Calculated properties

r2SCAN+SOC gives electrons in monoclinic Al$_2$Cu$_2$S$_3$Te (space group C2) a maximum power factor divided by relaxation time at room temperature with a Seebeck coefficient magnitude of at least 100 μV/K of 2.1 ×10¹⁰ W/(m K² s), a maximum power factor divided by relaxation time at 600 K with a Seebeck coefficient magnitude of at least 100 μV/K of 7.2 ×10¹⁰ W/(m K² s) and a maximum power factor divided by relaxation time at 900 K with a Seebeck coefficient magnitude of at least 100 μV/K of 20 ×10¹⁰ W/(m K² s). r2SCAN+rVV10 predicts that Pnma BaCl2(100) on F-43m AlAs(110) has a separation work of 0.616 J m⁻², a closest atomic contact across the interface of 2.30 Å and an interface dipole of -1.32 eV. r2SCAN+U gives MnFeVO5 (space group Pnma) a shear modulus of 36 GPa and a modulus of elasticity in tension of 96 GPa. r2SCAN predicts that orthorhombic Ga$_4$ScZr (space group Imm2) has an atomic volume of 17.5 Å³ per atom. r2SCAN+rVV10 gives rhombohedral AcBr$_6$Na$_2$Rb (space group R3) an effective mass of electrons of 0.38 m_e. r2SCAN+rVV10 shifted to the HSE06 gap predicts that monoclinic Br$_4$Cs$_2$Zn (space group P2$_1$/m) has a long-wavelength refractive index of 1.74, a high-frequency dielectric constant ε$_∞$ of 3.02, a refractive index n (λ = 589 nm) of 1.77, a zero-frequency electronic birefringence Δn(0) of 0.007, an optical birefringence at 589 nm of 0.007 and an Abbe no. of 35. r2SCAN+rVV10 predicts that trigonal Mn$_2$NiTe$_6$ (space group P-31m) has a m(Ni) of 0.28 μB, a m(Mn) of 3.63 μB and a m(Te) of -0.12 μB. r2SCAN gives trigonal Ag$_2$ScSn$_2$Y (space group P3m1) an ε$_2$ at 0.5 eV excluding the intraband (Drude) term of 3.6, an ε$_2$ at 0.75 eV excluding the intraband (Drude) term of 16, an ε$_2$ at 1 eV excluding the intraband (Drude) term of 17, an ε$_2$ at 1.25 eV excluding the intraband (Drude) term of 15, an ε$_2$ at 1.5 eV excluding the intraband (Drude) term of 21 and an ε$_2$ at 2 eV excluding the intraband (Drude) term of 28. r2SCAN shifted to the HSE06 gap predicts that monoclinic K$_4$MnO$_8$Tl$_3$ (space group C2/m) has a calculated absorption edge offset above E$_g$ of 0.73 eV, an absorption threshold for vertical transitions at α = 10 μm⁻¹ of 4.07 eV, a 589 nm absorption coefficient due to k-conserving transitions of 0.0080 per μm and an ideal solar cell efficiency η (thickness L = 0.5 μm, direct absorption) of 5.3 %. r2SCAN+SOC predicts that electrons in tetragonal Au$_2$Ba$_4$O$_8$Sr (space group I4/mmm) has a S at carrier concentration 1e+18 cm⁻³ and T = 600 K of -579 μV K⁻¹, a S at carrier concentration 1e+19 cm⁻³ and T = 600 K of -382 μV K⁻¹, a S at carrier concentration 1e+20 cm⁻³ and T = 600 K of -196 μV K⁻¹ and a S at carrier concentration 1e+21 cm⁻³ and T = 600 K of -70 μV K⁻¹. r2SCAN predicts that La2MgAg4Zn3 (space group P-4m2) has a V$_{zz}$ at the La nucleus of 3.69 ×10²¹ V/m², an EFG asymmetry (La) of 0.03, an unsigned quadrupole coupling constant (QCC) of La of 18.4 MHz, a highest nuclear quadrupole resonance frequency of lanthanum of 3.94 MHz, a V$_{zz}$ at the Mg nucleus of -0.76 ×10²¹ V/m² and an EFG asymmetry (Mg) of 0.00. HSE06 gives rhombohedral AlBiF$_6$ (space group R-3) a calculated band gap E$_g$ of 7.07 eV. r2SCAN predicts that monoclinic AgInMo$_2$O$_8$ (space group C2) has an atomic volume of 13.1 Å³ per atom. r2SCAN predicts that Y4MnFe2GaO12 (space group P21/c) has a largest altermagnetic splitting between spin-up and spin-down bands of 0.20 eV, an average altermagnetic (AM) splitting of opposite-spin bands of 0.036 eV and an energy of the lowest non-altermagnetic order relative to the lowest altermagnetic order of 3.5 meV per magnetic atom. r2SCAN+rVV10 shifted to the HSE06 gap predicts that monoclinic C$_3$H$_5$CuN$_4$S (space group P2$_1$/c) has an index of refraction at 33° to the a-axis for a wavelength of 589 nm of 1.78, a refractive index at 589 nm at 16° to the c axis of 2.01 and a refractive index along the b axis at 589 nm of 2.01. HSE06 gives cubic AgLi$_2$Sb (3 3 1) (space group F-43m) (terminated by half a layer of Li over Li and Sb, from the bulk band edges) a conduction band minimum below the vacuum level of 2.58 eV. r2SCAN+U, scaled to measurement gives CaGeO3 perovskite (space group Pnma) (ion: Mn2+, site: Ca) a Mn²⁺ emission energy (r2SCAN+U) of 2.09 eV. r2SCAN predicts that CSnV$_2$ MAX phase (space group P6$_3$/mmc) has a closest V–C contact distance of 2.05 Å and a closest V–Sn contact distance of 2.87 Å. r2SCAN+rVV10 predicts that rhombohedral InScSe$_2$ (space group R-3m) has a mean phonon frequency ⟨ω⟩ for Sc atoms of 193 1/cm, a mean phonon frequency ⟨ω⟩ for In atoms of 50 1/cm and a mean phonon frequency ⟨ω⟩ for Se atoms of 128 1/cm. r2SCAN gives orthorhombic Cd$_2$Nb$_2$O$_7$ (space group Ima2) an atomic volume of 12.8 Å³ per atom. Measurements on Cd2Nb2O7 (Fd-3m) find a volume of 12.67 Å³/atom (diffraction). r2SCAN predicts that trigonal HgO$_6$Ru$_2$ (space group P-31m) has a V$_{zz}$ at the Ru nucleus of 3.66 ×10²¹ V/m², an EFG asymmetry (Ru) of 0.58, an unsigned quadrupole coupling constant (QCC) of Ru of 40.7 MHz, a highest nuclear quadrupole resonance frequency of ruthenium of 11.5 MHz, a V$_{zz}$ at the O nucleus of -6.64 ×10²¹ V/m² and an EFG asymmetry (O) of 0.30. r2SCAN gives tetragonal HfPt$_{12}$Sn$_3$ (space group P4/mmm) an EFG asymmetry (Hf) of 0.00. r2SCAN predicts that orthorhombic NbRh$_2$Zn (space group Pmmn) has an average interband ε₂ between 800 and 2500 nm of 31. r2SCAN+rVV10 predicts that rhombohedral S$_2$TeY$_4$ (space group R-3m) has a net magnetic moment of the monolayer of 1.87 μB per formula unit, a layer thickness between outermost atomic planes of 10.17 Å, a relaxation strain of the exfoliated layer of -1.1 %, a bulk layer spacing d of 13.07 Å and a shortest interlayer contact distance d$_{min}$ of 3.71 Å. r2SCAN predicts that Sr2Zn3Ga5 (space group P-4m2) has a width of the energy range where the principal components of Re ε differ in sign of 0.00 eV and an average interband ε₂ between 800 and 2500 nm of 28. r2SCAN predicts that AgHf(BO3)2 (space group C2/c) has a DOS effective mass m$_d$* of the conduction band of 9.6 m_e, an effective density of states in the conduction band at room temperature of 7.5e+20 cm⁻³, an energy separation to the next conduction band of the same spin of 0.00 eV, a hole effective mass of 4.5 m_e, a hole DOS effective mass of 5.0 m_e and a valence band effective density of states N$_v$ at room temperature of 2.8e+20 cm⁻³. PET-OMAD-S+D3(BJ) (machine-learned potential) predicts that trigonal InSSbSe$_2$ (space group P3m1) (+1% strain along [11-20], no Poisson relaxation) has an E(ε) − E(0) of 0.707 meV/atom and a uniaxial normal stress (compression negative) of 0.948 GPa. HSE06 gives monoclinic C$_6$H$_{12}$ClCuNO$_5$ (space group Cc) a highest Cu on-site moment magnitude within atom-centered spheres of 0.73 μB. r2SCAN gives La2GeMoO8 (space group I-4) a lowest q = 0 optical phonon frequency ν$_{opt}$ (minus sign if imaginary) of 75.59 1/cm, an average electronic part of the relative permittivity of 4.285, an isotropically averaged refractive index n(λ → ∞) of 2.070 and a birefringence Δn (n$_e$ − n$_o$) of -0.047. r2SCAN+rVV10 predicts that monoclinic As$_2$LaSb (space group Cm) has a closest Sb–As contact distance of 2.57 Å and a closest La–As contact distance of 3.07 Å. r2SCAN gives BaPd2Zn3 (space group Cmcm) a 5p-projected electron count per Ba site in the occupied bands of 6.0, a barycentre of the filled part of the Ba 5p band referenced to the Fermi energy of -13.98 eV, a 4d-projected electron count per Pd site in the occupied bands of 9.6, a barycentre of the filled part of the Pd 4d band referenced to the Fermi energy of -3.17 eV, a 3d-projected electron count per Zn site in the occupied bands of 10 and a barycentre of the filled part of the Zn 3d band referenced to the Fermi energy of -7.39 eV. PBEsol gives tetragonal Ga$_2$Ge$_2$Lu (space group I4/mmm) a lowest q = 0 optical phonon frequency ν$_{opt}$ (minus sign if imaginary) of -37.33 1/cm.